| Crystal | Space group | System | experiment | Theory | Remark | Result |
|---|---|---|---|---|---|---|
| Co2Al5 | P63/mmc | point defect Rh_Co (6-fold site), substitution level 1/8 | - | LDA | doubtful: the average over energy may be far from the value at the Fermi level itself, and can even change the other way | D(E) averaged from about 0.4 eV below to about 0.4 eV above EF 0.271 states/eV per atom |
| WPd5Cu4 | P4/mmm | - | - | r2SCAN | - | electric field gradient Vzz at W 3.70 ×10²¹ V/m²; η of the EFG at W 0.00 |
| NbRu2Al | Fm-3m | +1% uniaxial strain along [111] | unstrained NbRu2Al (Fm-3m): volume = 14.43 Å³/atom (diffraction) | r2SCAN | - | mean atomic volume 15 Å³ per atom |
| rutile-type manganous fluoride | - | - | density = 3.98 g/cm³ (single crystal), a = 4.874, c = 3.31 Å (rutile, 295 K, neutron diffraction) | PBEsol | - | mass per unit volume 3.938 g/cm³; avg. NN distance rNN 2.093 Å; a 4.878 Å; c-axis length 3.294 Å; average nearest-neighbor distance at the 6-coordinate Mn site 2.120 Å |